Simulation summary

C10H12O3N2 [P1] by r2SCAN+rVV10 => elastic modulus c45 -0.1 GPa, elastic modulus c46 1.7 GPa, elastic modulus c56 -0.1 GPa
Sr3Al2O6 [I4/mmm] by rigid-ion Morse (force field) (remark: without LO-TO splitting) => highest optical phonon frequency at Γ 746 1/cm
Ag3PSe4 [P-43n] by r2SCAN meta-GGA => average Bader volume of Ag 22.8 Å³, average Bader volume of P 15.0 Å³, average Bader volume of Se 27.0 Å³
R-3m Ba3Nb2O8(0001) on Fd-3m ZnGa2O4(111) by r2SCAN+rVV10 => W_sep 2.19 J m-2, shortest distance across the interface 1.92 Å, interfacial dipole -2.40 eV
CdBe2Se3 [Fdd2] by r2SCAN meta-GGA (remark: signs depend on the cell's orientation) => ionic contribution to the Pockels coefficient r13 0.12 pm/V, ionic contribution to the Pockels coefficient r23 -0.06 pm/V, ionic contribution to the Pockels coefficient r42 0.15 pm/V, ionic contribution to the Pockels coefficient r51 -0.30 pm/V, ionic contribution to the Pockels coefficient r33 -0.17 pm/V
Pd3Sb [I4/mmm] by r2SCAN meta-GGA => calculated SOC-corrected band gap 0.00 eV
orthorhombic LaVO3, H_i center by r2SCAN+U => interstitial hydrogen binding energy -1.60 eV, volume change on inserting one H atom 8.0 Å³, change in total magnetization of the cell upon insertion of one H atom 1 μ_B
bromoform (CHBr3) [P63], under 3 GPa by HSE06+D3 => cell parameter a 6.033 Å, cell parameter along the c axis 6.518 Å, density ρ 4.085 g/cc, nearest-neighbor distance averaged over all atoms 1.579 Å, minimum distance from H to its nearest neighbors 1.083 Å, maximum distance from H to its first-shell neighbors 1.083 Å
Zn3TeSe2 [Cc], Te_Se center, Wyck. 4a, frac. coords. 0.39 0.25 0.63, most defect-favoring growth limit by r2SCAN+rVV10 with HSE06 band edges => formation energy (EF = Eg/2) 0.00 eV
α-V2O5 [Pmmn], S_O center, 4e position (0.25, 0.1, 0.49), grown under conditions most conducive to this defect by r2SCAN+rVV10 with HSE06 band edges (remark: further charges may be stable) => energy of formation for net charge +4 with the electron chemical potential at the VBM -3.88 eV, energy of formation for net charge +3 with the electron chemical potential at the VBM -2.12 eV, energy of formation for net charge +1 with the electron chemical potential at the VBM 2.58 eV, energy of formation for net charge 0 with the electron chemical potential at the VBM 4.30 eV
SrNiCuAu [Pc], superlattice with a 2 + 2 repeat by PET-OMat-S (machine-learned potential) => GH 22.83 GPa, Hill Young's modulus EH 60.46 GPa, Poisson's ratio from the Hill-averaged bulk and shear moduli 0.324, longitudinal sound velocity vl (polycrystalline) 3.325 km/s, aggregate shear-wave velocity VS 1.696 km/s, ΘD (elastic) 204.2 K
KCaAsI6 [P312] by r2SCAN+rVV10 => mh* (ab plane) 5.0 mₑ, effective mass of holes in the c direction 3.6 mₑ
B-type Sc2O3 [C2/m], -1.5% uniaxial strain along [001] by DFT (PBEsol) => lowest zone-center optical phonon frequency (negative if imaginary) 118.3 1/cm, mean electronic dielectric constant ε∞ 5.066, static refractive index n(0) averaged over directions 2.251; vs observed: unstrained Sc2O3 (Ia-3): electronic permittivity 3.96 (square of refractive index), refractive index 1.9943 (single crystal, at 589.3 nm, small-prism refractometry)
Ba2TlNbO6 [R-3], -0.8% uniaxial strain along [0001] by r2SCAN meta-GGA => electron band mass 0.35 mₑ
BaPd2Ag [R-3m] by r2SCAN meta-GGA => real part of the dielectric function at 633 nm 0.95, imaginary part of the relative permittivity at 633 nm 8.1
SrCd2As2 [P-3m1], holes by r2SCAN with spin–orbit coupling (remark: The undoped crystal's own electrons and holes change the coefficient by 10 μV/K or more up to 10¹⁸ per cm³ at 900 K, and the second set's often at heavier doping and lower temperature too. Those values hang on the gap, and on giving electrons and holes the same relaxation time. r2SCAN usually makes a gap too narrow. HSE06 gives these bands a gap of 0.84 eV) => (PF/τ)_max (300 K, abs(S) ≥ 100 μV/K) 5.0 ×10¹⁰ W/(m K² s), (PF/τ)_max (600 K, abs(S) ≥ 100 μV/K) 18 ×10¹⁰ W/(m K² s), (PF/τ)_max (900 K, abs(S) ≥ 100 μV/K) 40 ×10¹⁰ W/(m K² s)
Y5Co22Al3 [Cmmm] by r2SCAN meta-GGA => density ρ 7.11 g/cc, E_compound − E_competing phases 25 meV per atom, E_coh 4.69 eV atom⁻¹, total density of states (TDOS) at EF 0.68 per eV per atom
CoNi2Pt [I4/mmm] by r2SCAN meta-GGA => cobalt electric field gradient (EFG) asymmetry parameter 0.00, electric field gradient Vzz at Ni -2.42 ×10²¹ V/m², nickel electric field gradient (EFG) asymmetry parameter 0.00
InSbTe3 [R3m] by r2SCAN+rVV10 and r2SCAN => maximum thickness-shear-mode (TSM) coupling coefficient k² 47.1 %, maximum clamped-film piezoelectric constant e31,f 4.63 C/m2, maximum piezoelectric energy-harvesting figure of merit (FOM) 16.3 GPa
Na4GeO4 [P-1] by r2SCAN meta-GGA => band center of the strongest IR absorption 672 1/cm, IR intensity of the most intense mode 461 km/mol, total infrared intensity 2968 km/mol, ωLO,max 788 1/cm
Ca3LaMnBi5 [Pmm2] by r2SCAN meta-GGA => density ρ 6.99 g/cc, E_compound − E_competing phases 69 meV per atom, E_coh 3.26 eV atom⁻¹, total density of states (TDOS) at EF 0.35 per eV per atom
Ba2Rh [C2/m] by r2SCAN+rVV10 => exfoliation energy normalised by in-plane area 34.4 meV/Å², exfoliation energy E_exf 182 meV per atom, monolayer density of states at the Fermi level 1.10 per eV per atom, work function of the layer 2.43 eV, single-layer thickness (outermost atoms, center to center) 3.70 Å
TiRhNi2 [I4/mmm], with the lattice vectors of TiRhCu2 by MACE-MPA-0 (machine-learned potential) => lowest zone-center optical phonon frequency (negative if imaginary) 113.6 1/cm
CaAs [P63/mmc] by r2SCAN+rVV10 => elastic shear modulus 34.8 GPa, E-modulus 85.8 GPa, Poisson ratio 0.23, density ρ 3.71 g/cc, hydrostatic bulk modulus 53.9 GPa, universal anisotropy index A^U 0.14
P63/mmc Nb2GaC(10-10) on Fm-3m SrTe(100) by r2SCAN+rVV10 => shortest distance across the interface 2.82 Å, interfacial dipole 0.91 eV
La3CoSn [P-1] by r2SCAN meta-GGA => electric field gradient Vzz at Co 11.5 ×10²¹ V/m², cobalt electric field gradient (EFG) asymmetry parameter 0.21, magnitude of the Co quadrupole coupling constant 117 MHz, max. NQR freq. (Co) 25.0 MHz, electric field gradient Vzz at Sn 6.10 ×10²¹ V/m², tin electric field gradient (EFG) asymmetry parameter 0.84
Ba2RuCdO6 [Fm-3m] by LAK => mean density of states in a window of roughly ±0.2 eV centred on EF 0.542 states/eV per atom, DOS spin polarization near EF 100 %, maximum site-projected spin moment 1.553 μ_B
Sr2AuF6 [Cmce], at 300 K by r2SCAN meta-GGA => ω at 50% κph accumulation 39 1/cm, ω at 90% κph accumulation 140 1/cm
BaCu2O2 [I41/amd], at 300 K by r2SCAN meta-GGA => cubic-to-harmonic force ratio in percent at classical thermal displacements 24, percent of heat-carrying phonon scattering due to four-phonon processes 16, coherence contribution to lattice thermal conductivity in percent 11
ScHf3Co4 [Pmmm] by r2SCAN meta-GGA => elastic modulus c11 260 GPa, elastic modulus c12 84.6 GPa, elastic modulus c13 84.2 GPa, elastic modulus c22 250 GPa, elastic modulus c23 91.9 GPa, elastic modulus c33 248 GPa
FrAgPaSe3 [Cmcm] by r2SCAN+rVV10 => electron band mass 7.50 mₑ
Mg2AuSn [P4/mmm] by HSE06 hybrid DFT => ⟨vF⟩ 11.43 10⁵ m/s